First-principles data

Compound; Symmetry; System; Theory; Result; measured
BaYSi4N7; P63mc; -; HSE06; calculated band gap 4.25 eV; optical gap 4.9 eV (for creating an exciton, at an unstated temperature, by diffuse reflectance)
C5H9NO5Rh; P-1; -; r²SCAN+rVV10; "electron density of states mass 12 m_e; effective density of conduction states at 300 K 1e+21 per cm³; distance to the next conduction band 0.08 eV; hole density of states mass 27 m_e; effective density of valence states at 300 K 3.5e+21 per cm³; distance to the next valence band 0.03 eV"; -
CuAlS2(110)/Ga2Se3(010) interface; -; -; r²SCAN+rVV10 with HSE06 band edges; "valence offset (film less substrate) 0.0451 eV; conduction offset (film less substrate) 1.12 eV"; -
Ag4 In3 Sn1; Pmm2; -; r2SCAN; "elastic constant (C11) 65.6 GPa; elastic constant (C12) 55.6 GPa; elastic constant (C13) 52.7 GPa; elastic constant (C22) 94.0 GPa; elastic constant (C23) 61.0 GPa; elastic constant (C33) 121 GPa"; -
Ba1 Mg4 Sn2; P4_2/mnm; (110) surface plane, a half layer of Mg termination above Ba2Sn2; r2SCAN; work function 3.14 eV; -
Al3 Cu1 Ge2 Y3; P-62m; -; r2SCAN; "wavelength (dip in reflectance) 530 nm; reflectance (dip in reflectance) 50 %"; -
tetragonal LaFeAsO; -; (113) surface plane, a half layer of Fe2As2 termination above La, 2 O, La, Fe2As2 and La; r2SCAN; moment within spheres of topmost atoms (Fe) 2.94 μB; -
Au1 Ge1 P2; I-42d; -; r2SCAN; resistivity times mean free path along worst axis 18.2 ×10⁻¹⁶ Ω m²; -